Simulation summary

Fe2PtPd (P4/mmm), +1.6% biaxial strain in the (001) plane | PBEsol | net magnetization: 1.66 Bohr magnetons per atom
Zn3Al4O9 (R3m) | HSE06 | computed bandgap: 4.00 eV
GaInSc$_{4}$ (P-6m2) | r2SCAN | mean E$_{vac}$ for a set of vacancies: 1.30 eV
ZnO, pair made of a N-for-O substitution and a Na-for-Zn substitution | r2SCAN (remark: at or just beyond a band edge in HSE06) | charge-state transition level (-/2-) referenced to the VBM: 1.90 eV
β-Ca$_{3}$N$_{2}$, vacant Ca site | r2SCAN with HSE06 band edges | number of unpaired electrons per defect of charge +3: 1 | number of unpaired electrons per defect of charge +2: 0.00 | number of unpaired electrons per defect of charge +1: 1 | number of unpaired electrons per defect of charge 0: 0.00 | number of unpaired electrons per defect of charge -2: 0.00
Mg3VNi4 (R-3m), -2.4% uniaxial strain along [11-20], other dimensions held | r2SCAN | electronic DOS in a window of about ±0.2 eV centered on the Fermi energy: 0.742 states/eV per atom | total energy per atom referenced to zero strain: 5.265 meV atom⁻¹ | axial stress under uniaxial loading (tensile positive): -5.400 GPa
Bi$_{2}$Te$_{3}$ (Fmm2) | r2SCAN+rVV10 | E$_{form}$: -0.25 eV per atom; vs measured: Bi2Te3 (R-3m): formation enthalpy -79.21 kJ/mol (powder, 298 K, EMF of concentration cells)
Zn$_{4}$CuHf$_{5}$ (P4/mmm) | r2SCAN | ω$_{p}$: 2.15 eV | r.m.s. Fermi speed: 2.47 ×10⁵ m/s | λ × ρ$_{0}$: 32.6 ×10⁻¹⁶ Ω m² | minimum plasma frequency: 1.43 eV | ħω_p (max): 2.43 eV | electrical resistivity times electron mean free path (ρ·λ) for transport along the best axis: 25.2 ×10⁻¹⁶ Ω m²